Computed values

Ba2SrMg (Cmmm, #65) by GGA-PBEsol -> mean atomic volume 47.7 A^3/atom
YGe1−xSix (x = 0.5) (Cmcm, #63), configurationally random alloy by r²SCAN -> mean atomic volume 22.2 A^3/atom
Nb2WTiSi4 (Pmm2) by BEEF-vdW -> mean atomic volume 15.5 A^3/atom
MgYPdRh (F-43m) by SG4 -> mean atomic volume 17.7 A^3/atom
NiTe2 (R-3m, #166) by r2SCAN+rVV10 -> mean atomic volume 25.2 A^3/atom [experiment: NiTe2 (P-3m1): volume 22.94 Å³/atom (diffraction)]
BaInAl (C2/m) by r²SCAN -> mean atomic volume 29.9 A^3/atom
BaAuZnIn (R3m) by r²SCAN -> mean atomic volume 27.9 A^3/atom
ordered Sn0.5Ge0.5O2 (I-4m2, #119) by GGA-PBEsol -> mean atomic volume 12.2 A^3/atom
SrCa2MgF8 (P2/m, #10) by r²SCAN -> mean atomic volume 13.3 A^3/atom
MnPd2Pt (P4/mmm, #123) by GGA-PBEsol -> mean atomic volume 14.3 A^3/atom
TaSe2 (R-3m, #166) by rVV10 -> mean atomic volume 23.2 A^3/atom [experiment: TaSe2 (P63/mmc): volume 21.75 Å³/atom (diffraction)]
Hf3Sn2 (P4/mbm, #127) by r²SCAN -> mean atomic volume 22.0 A^3/atom
Mn3CrTe6 (P-31c, #163) by r²SCAN -> mean atomic volume 26.3 A^3/atom
Ba2Ir3O9 (I23, #197) by r²SCAN -> mean atomic volume 15.1 A^3/atom
Cs2O8IBr (I-4m2, #119), (001) in-plane biaxial strain of +1.5% by LDA -> mean atomic volume 20.0 A^3/atom
BaCdOS (P63mc) by r²SCAN -> mean atomic volume 23.9 A^3/atom
FrCuAm2S4 (Cmcm, #63) by r2SCAN+rVV10 -> mean atomic volume 25.3 A^3/atom
ordered MgS0.5Se0.5 (R-3m, #166) by MS0 -> mean atomic volume 18.9 A^3/atom
Sc4PS3 (Pm-3m, #221) by r²SCAN -> mean atomic volume 18.0 A^3/atom
Al2O3 (P63/mmc, #194) by LDA -> mean atomic volume 8.8 A^3/atom [experiment: Al2O3 (R-3c): volume 8.47 Å³/atom (diffraction)]
La3RhSi3 (C2/m, #12) by r²SCAN -> mean atomic volume 23.7 A^3/atom
Ba2Au4Ga3Sn (P-4m2) by r²SCAN -> mean atomic volume 23.7 A^3/atom
KRh(SO4)2 (C2/m) by r²SCAN -> mean atomic volume 13.5 A^3/atom
Zr3CN2 (Cm, #8) by GGA-PBEsol -> mean atomic volume 12.4 A^3/atom
Li3Sc2PuTe6 (C2/m, #12) by r2SCAN+rVV10 -> mean atomic volume 27.1 A^3/atom
GaAl6Sb3As4 (C2/m, #12) by LDA -> mean atomic volume 19.9 A^3/atom
RbSn2Br5 (I4/mcm) by PBE+D3 -> mean atomic volume 31.8 A^3/atom
Mn2Au (I4/mmm, #139) by OFR2 -> mean atomic volume 14.7 A^3/atom [experiment: volume 15.76 Å³/atom (diffraction)]
HfTiAgCu (P4mm, #99) by mBEEF -> mean atomic volume 16.5 A^3/atom
Cd3S2Te (Cm, #8), Cm-type ordering by r²SCAN -> mean atomic volume 28.4 A^3/atom
TaNb3Rh4In2 (Amm2, #38) by PET-OMat-S (machine-learned potential) -> mean atomic volume 17.3 A^3/atom
Ba2C3 (C2/m) by r²SCAN -> mean atomic volume 20.8 A^3/atom